DFT results

compound; space group; system; theory; remark; result; lab value
Sr2CaPN; P4/mmm, #123; -; r²SCAN + SOC; The undoped crystal's own electrons and holes change the coefficient by 10 μV/K or more up to 10¹⁹ per cm³ at 900 K, and the second set's often at heavier doping and lower temperature too. Those values hang on the gap, and on giving electrons and holes the same relaxation time. r2SCAN usually makes a gap too narrow. HSE06 gives these bands a gap of 1.06 eV; "intrinsic a-axis thermopower at 600 K -132 μV K⁻¹; intrinsic a-axis thermopower at 900 K -79 μV K⁻¹; intrinsic Seebeck coefficient along the c axis at 600 K -108 μV K⁻¹; intrinsic Seebeck coefficient along the c axis at 900 K -91 μV K⁻¹"; -
TmAsSe; P4/nmm, #129; -; r²SCAN+rVV10; -; heat of formation -1.65 eV/atom; -
Sr2Ag3Al; Cm, #8; -; r²SCAN; -; g(E_F) 0.61 per eV per atom; -
V2AlC MAX phase; -; -; r²SCAN; -; "average linear thermal expansivity at T = 300 K 7.0 ×10⁻⁶ K⁻¹; average linear CTE (300–1000 K) 8.4 ×10⁻⁶ K⁻¹; α_L (full QHA, 300 K) 7.2 ×10⁻⁶ K⁻¹; electronic component α_e of the coefficient of thermal expansion 0.2 ×10⁻⁶ K⁻¹; Gruneisen constant at 300 K 1.40; thermal pressure coefficient at 300 K 3.8 MPa/K"; linear thermal expansion coefficient = 9.4 10⁻⁶/K (polycrystal, 298 to 1473 K, dilatometry)
PtZn2Al; Pmmn, #59; -; optB86b-vdW; -; density of states N(E) averaged over approximately E_F ± 0.2 eV 0.287 states/eV per atom; -
Ba7Nb(BO3)6; R-3, #148; -; r²SCAN; -; "B/G ratio 2.18; longitudinal sound velocity 4.59 km/s; speed of sound (transverse waves) 2.45 km/s; average sound velocity 2.74 km/s; T_D 331 K; lower limit of lattice thermal conductivity 0.87 W/(m K)"; -
Cd2GeSiBi4; I-4; at 3 GPa; r²SCAN; -; density of states N(E) averaged over approximately E_F ± 0.2 eV 0.035 states/eV per atom; -
FeScTeO6; P4_2nm, #102; for T = 600 K; r²SCAN+U; -; "phonon thermal conductivity in the a direction inside one 100 nm grain 5.1 W/(m K); b-axis κ_ph within one 100 nm crystallite 5.1 W/(m K); intragrain lattice thermal conductivity along c for a grain size of 100 nm 4.9 W/(m K)"; -
Mn2PdS4; Fd-3m; -; r²SCAN; -; magnetic moment per atom 0.87 μB/atom; -
Ce3Sn7; Cmmm, #65; -; r²SCAN; -; density 7.56 g/cm^3; -
NH4LiBeF4; Pna2_1, #33; -; r²SCAN; -; "NLO coefficient d_powder 0.07 pm/V; max. d_SHG (all polarizations parallel) 0.11 pm/V; Miller's ratio 0.106 pm/V"; -
Hf5Pt3; P-4m2, #115; -; PBEsol; -; heat of formation -0.73 eV/atom; -
RbSbBrF3; P-1, #2; p-type transport; HSE06 + SOC; The holes are so heavy that they may hop rather than move in bands, which the calculation assumes; "Seebeck coefficient S at T = 600 K and doping concentration 1e+18 cm⁻³ 768 μV K⁻¹; Seebeck coefficient S at T = 600 K and doping concentration 1e+19 cm⁻³ 570 μV K⁻¹; Seebeck coefficient S at T = 600 K and doping concentration 1e+20 cm⁻³ 371 μV K⁻¹; Seebeck coefficient S at T = 600 K and doping concentration 1e+21 cm⁻³ 166 μV K⁻¹"; -
C14 YOs2; P63/mmc; -; LDA; -; spin magnetic moment of Os 0.00 μB; -
LaRuRh2B; P4/mmm; -; r²SCAN; -; "rigidity modulus 80.0 GPa; elastic modulus 209 GPa; Poisson's ratio σ 0.31; density 9.83 g/cm^3; B 180 GPa; universal elastic anisotropy (A_U) 0.51"; -
MnRhZn6; P4/mmm, #123; -; r²SCAN, for the best-conducting or the mean polarisation; above a zero of ε1 at 2.91 eV that is too damped to count; lowest plasmon energy (best-conducting or mean polarization) 14.43 eV; -
Ba4GeBi; C2/c; -; r²SCAN; -; "electron occupation of the 5p subshell per barium atom 6.0; centroid of the occupied Ba 5p PDOS (E_F = 0) -14.65 eV; electron occupation of the 4s subshell per germanium atom 1.8; centroid of the occupied Ge 4s PDOS (E_F = 0) -7.55 eV; electron occupation of the 4p subshell per germanium atom 4.2; centroid of the occupied Ge 4p PDOS (E_F = 0) -1.34 eV"; -
SrSc2Pd3; P4/mmm; -; r²SCAN; -; resistivity × MFP, worst axis 13.9 ×10⁻¹⁶ Ω m²; -
Nb2AuC; R-3m, #166; -; r²SCAN; -; "Nb 4d PDOS at E_F (states/eV/Nb atom) 0.76; Au 5d PDOS at E_F (states/eV/Au atom) 0.11; C 2p PDOS at E_F (states/eV/C atom) 0.10"; -
Ti2NiPdAu2Al2; P-4m2, #115; -; r²SCAN; -; atomic volume 15.1 Å³ per atom; -
ordered GaSb0.5P0.5; I-42d, #122; -; r²SCAN; -; ΔE(VB1–VB2) 0.03 eV; -
Mo3Rh3Pd2; Immm, #71; -; r²SCAN; -; theoretical energy band gap 0.00 eV; -
(012)-oriented Ti2Si3 surface; Fmmm, #69; -; r²SCAN; -; surface energy 1.58 J/m^2; -
HfNiBi; Pmma, #51; -; PBEsol+DMFT; -; "long-time d-shell moment in the paramagnet (maximum over sites) 0.040 μB; max. instantaneous d moment 1.033 μB; effective mass enhancement 1.065"; -